Reported measurements

Researchers measured CaAgAs (hexagonal P-62m, P-62m, 9 atoms per cell, powder XRD) and found that its cell volume V is 192 Å³.

When H8C2INO (P-1, Z = 2, 150 K, diffraction) is measured, the cell volume V is 274 Å³.

When CdSbS2Cl (Pnma, 20 atoms per cell, 293 K, diffraction) is measured, the cell volume V is 476 Å³.

Researchers measured Ce3S4 (Th3P4 type, I-43d, 28 atoms per cell, X-ray diffraction) and found that its cell volume V is 642 Å³.

When C2HON2Cl (C2/c, 112 atoms per cell, 295 K, diffraction) is measured, the cell volume V is 1530 Å³.

Researchers measured Ni2SiO4 (spinel, Fd-3m, Z = 8) and found that its cell volume V is 521 Å³.

Researchers measured LiCl (rock salt, Fm-3m, 8 atoms per cell) and found that its cell volume V is 137 Å³.

Researchers measured FeSe (Cmme, Z = 4, 50 K, neutron powder diffraction) and found that its cell volume V is 155 Å³.